First-principles data

Calculations on PdTiF₆ (palladium titanium fluoride) (R3̄) with r2SCAN yield a net magnetic moment of 0.0 μB/atom.

With r2SCAN, we obtain for a neutral O vacancy in Sr2CuFeO3S (P4/nmm) (site 4f at 0.75 0.25 0.29, O-rich) a unrelaxed formation energy of 4.97 eV and a change of net moment of 0.0 μB.

With r2SCAN, we obtain for Ba₃P₃O₁₀Cl (Pca2₁) an electrons per atom (filled shells, Cl 3p) of 5.8 and a band centre from the valence band top (filled shells, Cl 3p) of -0.95 eV.

With r2SCAN, we obtain for CrTa2S6 (P-31m) a volume of 19 Å³/atom.

Calculations on FrLa(CO3)2 (C2/c) with HSE06 yield a computed band gap of 6.0 eV.

Calculations on Na₂NiInF₇ (sodium nickel indium fluoride) (Pnma) with r²SCAN+U yield a field gradient Vzz (Ni) of -0.69 ×10²¹ V/m², a field gradient's asymmetry (Ni) of 0.84, a quadrupole coupling size (Ni) of 2.70 MHz, a highest NQR line (Ni) of 1.50 MHz, a field gradient Vzz (In) of 7.08 ×10²¹ V/m² and a field gradient's asymmetry (In) of 0.96.

Calculations on TlAlW2O8 (P-3m1) with MACE-MPA-0 (machine-learned potential) yield a shear modulus (Hill average) of 25.81 GPa, a Young's modulus (Hill average) of 62.25 GPa, an elastic constant C11 of 135.3 GPa, an elastic constant C12 of 51.86 GPa, an elastic constant C13 of 10.90 GPa and an elastic constant C33 of 23.11 GPa.

With r²SCAN shifted to the HSE06 gap, we obtain for Mg₃GaAs₃ (magnesium gallium arsenide) (Pnma) a computed onset above band gap of 0.67 eV, an onset of direct absorption at 10 per μm of 2.08 eV, a direct absorption at 589 nm of 12 per μm and an efficiency of an ideal solar cell 0.5 μm thick by direct absorption of 18.4 %.

With r2SCAN, we obtain for MgRhP (magnesium rhodium phosphide) (P6̄2m) a volume of 15 Å³/atom.

Calculations on SiF4 (I-43m) with r²SCAN+rVV10 yield an electron density of states mass of 0.64 m_e, an effective density of conduction states at 300 K of 1.3e+19 per cm³, a hole mass of 5.4 m_e, a hole density of states mass of 11 m_e, an effective density of valence states at 300 K of 8.9e+20 per cm³ and a distance to the next valence band of 0.00 eV.

Calculations on C₂₂H₂₂CoN₄O₆ (P1̄) with r²SCAN+rVV10 yield a hole mass (at 2° from [101]) of 5.0 m_e.

Calculations on RuB2-type osmium diboride with B3LYP yield an isotropic shear modulus of 171 GPa, an isotropic Young's modulus of 433 GPa, an isotropic Poisson's ratio of 0.265, an elastic constant C11 of 562 GPa, an elastic constant C12 of 155 GPa and an elastic constant C13 of 118 GPa. Measurements on it find a Young's modulus of 410 GPa (polycrystal, nanoindentation).

With r2SCAN, we obtain for GeSn4S5 (R-3m) a lowest optical phonon at the zone centre (negative if imaginary) of -105.9 cm⁻¹.

Calculations on PbBiSbO6 (P312) with PBEsol yield a hole mass (harmonic mean over directions) of 0.663 m_e, a shear modulus (Hill average) of 39.54 GPa, a Young's modulus (Hill average) of 103.8 GPa, a highest zone-centre vibration of the computed cell of 611.3 cm⁻¹, an energy of mixing from PbSb2O6 and PbBi2O6 in the P-31m structure of 5.151 meV/atom and a Poisson's ratio (Hill average) of 0.313.

Calculations on cubic Co₂MnSi(110)/perovskite GdGaO₃(001) with r²SCAN+rVV10 (remark: this method failed a lab check: work of separation) yield a work of separation of 1.78 J/m².

Calculations on an AlAs/AlAs₀.₈₇₅Sb₀.₁₂₅ heterostructure, coherently strained to (001)-oriented AlAs₀.₈₇₅Sb₀.₁₂₅ with HSE06 with spin–orbit coupling yield an electron barrier from the first layer into the second of 0.0474 eV, a hole barrier from the first layer into the second of -0.201 eV, a computed first layer's gap of 1.90 eV and a computed second layer's gap of 1.74 eV.

With M06, we obtain for calcium magnesium nitride (CaMg₂N₂) (P3̄m1) a computed band gap of 4.0 eV. When it is measured, the band gap is 3.2 eV (trigonal P-3m1, powder, 300 K, diffuse reflectance).

With r²SCAN-L, we obtain for TaWMo2N4 (P-3m1) (at 12 GPa) a density of states within about 0.2 eV of the Fermi level of 0.329 states/eV per atom.

Calculations on Ni₅O₆ (nickel oxide) (C2/m) (absolute temperature 300 K) with r²SCAN+U yield a frequency below which heat is carried (50%) of 86 cm-1 and a frequency below which heat is carried (90%) of 202 cm-1.

Calculations on CaBi₂F₈ (calcium bismuth fluoride) (I4/mmm) with r2SCAN yield an electrons per atom (filled shells, Bi 6s) of 1.9, a band centre from the valence band top (filled shells, Bi 6s) of -7.05 eV, an electrons per atom (filled shells, Bi 6p) of 0.9, a band centre from the valence band top (filled shells, Bi 6p) of -3.89 eV, an electrons per atom (filled shells, F 2p) of 5.7 and a band centre from the valence band top (filled shells, F 2p) of -2.47 eV.

With r2SCAN, we obtain for Ba₂CaSi₄B₂O₁₄ (I4̄2m) a largest Pockels coefficient of 0.71 pm/V, a largest n3r of 3.08 pm/V and a largest n3r over the permittivity along the field of 0.42 pm/V.

Calculations on Co₄Al₃Si (cobalt aluminum silicide) (P4/mmm) with PBEsol yield a current weighted mean free path at 300 K of 53 nm and a currents spin polarisation towards the majority of -45 %.

Calculations on Li on In's site in ZnInGaO4 (R3m) (in the growth that favours it most) with r²SCAN with HSE06 band edges yield a formation energy with Fermi level at valence band top (charge +1) of 3.43 eV, a formation energy with Fermi level at valence band top (charge -1) of 5.05 eV and a formation energy with Fermi level at valence band top (charge -2) of 6.32 eV.

Calculations on PdIn₂GeTe₅ (P6₃/mmc) with r²SCAN+rVV10 yield a density of 5.83 g/cm³, an energy above competing phases of 272 meV/atom, a cohesive energy of 3.01 eV/atom and a states at Fermi level of 0.37 per eV per atom.

Calculations on YNi₂Si₂ (yttrium nickel silicide) (P4/nmm) with r2SCAN yield a mean Bader basin volume (Y) of 14.1 Å³, a mean Bader basin volume (Ni) of 14.7 Å³ and a mean Bader basin volume (Si) of 14.9 Å³.

Calculations on Sr₃CoMn₂O₉ (strontium cobalt manganese oxide) (C2/m) with r²SCAN+U yield an electrons per atom (filled shells, Co 3d) of 6.8, a band centre from the Fermi level (filled shells, Co 3d) of -4.85 eV, an electrons per atom (filled shells, Mn 3d) of 4.8, a band centre from the Fermi level (filled shells, Mn 3d) of -3.80 eV, an electrons per atom (filled shells, O 2p) of 5.1 and a band centre from the Fermi level (filled shells, O 2p) of -2.34 eV.

With r2SCAN, we obtain for the (0001) facet of Nb-W compound Nb₃W₄ (R3̄m) (thickness t = 12.9 Å) a mean distance to the nearest neighbour of 2.683 Å, a distance between the film's outermost nuclei of 11.73 Å and a shortest distance between two atoms of 2.617 Å.

With HSE06 with spin–orbit coupling, we obtain for valence-band holes in Ba₂PO₃N (Pnma) a Seebeck coefficient at 300 K (doping 1e+18 per cm³) of 637 μV/K, a Seebeck coefficient at 300 K (doping 1e+19 per cm³) of 439 μV/K, a Seebeck coefficient at 300 K (doping 1e+20 per cm³) of 246 μV/K and a Seebeck coefficient at 300 K (doping 1e+21 per cm³) of 84 μV/K.

With r²SCAN with spin–orbit coupling, we obtain for valence-band holes in indium monosulfide (InS) (P6̄m2) a Seebeck coefficient at 300 K (doping 1e+18 per cm³) of 464 μV/K, a Seebeck coefficient at 300 K (doping 1e+19 per cm³) of 270 μV/K and a Seebeck coefficient at 300 K (doping 1e+20 per cm³) of 103 μV/K.

Calculations on O'3-sodium nickel oxide (temperature: 300) with HSE06 yield a share of the heat-carrying phonons' scattering that is by four-phonon collisions at 300 K by the Boltzmann equation in HSE06 of 9.6 % and a free path beyond which half of the heat is carried at 300 K by the Boltzmann equation in HSE06 of 18.1 nm.

With r2SCAN, we obtain for the Ba-Ni-Au compound BaNiAu₁₁ (C2/m) a mean Bader basin volume (Ba) of 22.9 Å³, a mean Bader basin volume (Ni) of 11.7 Å³ and a mean Bader basin volume (Au) of 19.5 Å³.

Calculations on EuIr₂Si₂ (europium iridium silicide) (I4/mmm) with PBE yield a spin moment of Eu of 6.61 μB.